Calculated properties

Mg2Si (Fm-3m), -1.5% uniaxial strain along [001] | DFT (PBEsol) | V/N 20.8 Å³/atom; vs measured: unstrained Mg2Si (Fm-3m): volume 21.22 Å³/atom (diffraction)
CaAlSiH (P-3m1) | an independent-particle absorption spectrum (r2SCAN+D3, shifted to HSE06's gap) (remark: by direct transitions alone, 0.47 eV above the indirect gap) | E(α = 1 μm⁻¹) 1.13 eV
MgMnReTcO6 (P1) | r2SCAN+U | maximum on-site magnetic moment 4.04 Bohr magnetons | spontaneous magnetization 0.54 T | magnetic energy difference ΔE = E_other − EFM (lowest-energy other order) 5 meV per magnetic atom
MgFeO2 (R-3m) | DFT (PBE) | crystallographic density Dx 4.778 g/cc | mean distance to the closest neighbouring atom 2.117 Å | a 2.986 Å | unit cell dimension c 15.14 Å | avg. NN distance at the Fe site (6 neighbors) 2.177 Å
Tc3O8 (Cmmm) | r2SCAN meta-GGA (remark: the magnetic order is undecided) | maximum on-site magnetic moment 0.45 Bohr magnetons | spontaneous magnetization 0.13 T | magnitude of the spin polarisation P at the Fermi energy 13 % | magnetic energy difference ΔE = E_other − EFM (lowest-energy other order) 2 meV per magnetic atom
NiAgRh2 (I4/mmm) | DFT (PBEsol) (remark: without LO-TO splitting) | maximum zone-center phonon frequency (no LO-TO splitting) 250 cm-1
Pb2SnTiO6 (R3m) | PBEsol+U | calculated Eg (direct) 2.493 eV
L12 TmPt3 | r2SCAN meta-GGA (remark: 4f moments left out) | magnetic moment per atom 0.00 μ_B/atom
PdTe2 (Pa-3), spin-restricted | r2SCAN meta-GGA | E_form -0.29 eV atom⁻¹; vs measured: PdTe2 (P-3m1): formation enthalpy -75.75 kJ/mol, or -0.2617 eV/atom (298.15 K, solution calorimetry)
RuPd4AlI2 (I4/mmm), sheet, 1 layer | PBE+D3(BJ) | energy of cleavage 0.49 J/m^2
LuHfN2 (I41/amd) | r2SCAN meta-GGA | V/N 12.3 Å³/atom
CaNiH3 (R-3m) | revTPSS | average DOS within approximately ±0.4 eV of the Fermi level 0.173 states/eV per atom
Pd2TiAl (P63/mmc), no spin | r2SCAN meta-GGA | crystallographic density Dx 7.75 g/cc | cohesive energy of the solid 4.84 eV atom⁻¹ | total DOS at the Fermi energy 0.797 per eV per atom
fluorite-type CoSi2 | DFT (PBEsol) | average DOS within approximately ±0.4 eV of the Fermi level 0.326 states/eV per atom | G_Hill 81.82 GPa | polycrystalline Young's modulus (Hill) 215.4 GPa | C11 274.3 GPa | C12 156.7 GPa | C44 102.1 GPa; vs measured: Young's modulus 160 GPa, C11 225 GPa (single crystal, 298 K, ultrasonic), C12 138 GPa (single crystal, 298 K, ultrasonic), C44 84 GPa (single crystal, 298 K, ultrasonic)
Ra2AuSb (Fm-3m) | r2SCAN meta-GGA | magnetic moment per atom 0.00 μ_B/atom
LuAgSe2 (P3m1) | HSE06 hybrid DFT | V/N 25.8 Å³/atom
Zr2CdTe (Fm-3m), wavelength: 633, thickness: 10 | DFT (PBEsol) | C* value in CIELAB colour space 7 | α_sol (flat surface) 28 % | visible light transmittance of a film 10 nm thick 29 % | hyperbolic window width ΔE 0.00 eV | reflectance difference between polarizations at 633 nm 0 points
LiLuO2 (I41/amd) | an estimate of Ce³⁺'s light (PBEsol ΔSCF and a learned potential's force constants) | Ce(III) luminescence Stokes shift (est.) 0.39 eV | estimated FWHM of each of the two Ce³⁺ emission bands at 300 K 256 meV
GeO2 (I41/amd) | DFT-LDA (remark: doubtful: it includes the strain energy of another functional's geometry) | total energy with respect to the rutile-type structure 90.12 meV atom⁻¹
purple plague (AuAl2), +1.6% (110) biaxial strain | r2SCAN meta-GGA (remark: without LO-TO splitting) | maximum zone-center phonon frequency (no LO-TO splitting) 258 cm-1
BaCu2Al (R-3m) | r2SCAN meta-GGA | spin polarization of the current (negative for minority spin) 0.0 %
RaBa2Po3O9 (P-3m1) | HSE06 hybrid DFT | crystallographic density Dx 8.18 g/cc | signed distance to the hull of all other phases (positive above) 25 meV atom⁻¹
rock-salt HfC (Fm-3m) | DFT (PBE) (remark: without LO-TO splitting) | maximum zone-center phonon frequency (no LO-TO splitting) 427 cm-1
rock-salt CaSe, -2% (001) biaxial strain | PBE0 | calculated Eg (direct) 4.583 eV; vs measured: unstrained CaSe (Fm-3m): smallest direct gap 4.9 eV
CsAs3O6 (P-3m1) | r2SCAN+rVV10 | crystallographic density Dx 4.11 g/cc | cohesive energy of the solid 4.11 eV atom⁻¹
GeIn2Te4 (R-3m), 2D sheet, 2 layers thick | r2SCAN+rVV10 (remark: doubtful) | energy of cleavage 0.31 J/m^2
KNb(AsO4)2 (C2/c) | r2SCAN+rVV10 | V/N 15.4 Å³/atom
Rb2Cd3SnBi4 (P-4m2) | r2SCAN+rVV10 | magnetic moment per atom 0.00 μ_B/atom
Mn2SeS (P63/mmc) | r2SCAN meta-GGA | highest hole effective mass in any crystal direction 0.67 m₀ | energy separation between the highest and second-highest valence bands at the VBM k-point 0.00 eV | smallest splitting between the lowest and next conduction bands near the conduction band minimum 0.18 eV | minimum splitting between the top two valence bands near the VBM 0.00 eV
Na3Bi (Fm-3m) | r2SCAN meta-GGA | calculated Eg (direct) 0.247 eV; vs measured: Na3Bi (monolayer (single triple layer), (001) oriented, P63/mmc): band gap 0.44 eV (monolayer, film, 5 K, scanning tunnelling spectroscopy)
delafossite LuAgO2 | DD-r2SCANH with spin-orbit coupling | calculated VBM–CBM gap 4.12 eV
AlBP2 (P-4m2), +1% uniaxial deformation along [100] | DFT (PBEsol) | V/N 15.8 Å³/atom